hexagonal Na3Sb [P63/mmc] was studied in GGA-PBEsol, where its atomic volume equals 29.0 A^3/atom. Experiment gives it a volume of 29.48 Å³/atom (diffraction).

MoGd2O6 [Ccce] was studied in r²SCAN, where its atomic volume equals 13.3 A^3/atom.

Within r²SCAN, RhNbGe [Pnma] is found to have an atomic volume of 15.4 A^3/atom.

Within r2SCAN+rVV10, SnAg2Li4 [C2/m] is found to have an atomic volume of 16.9 A^3/atom.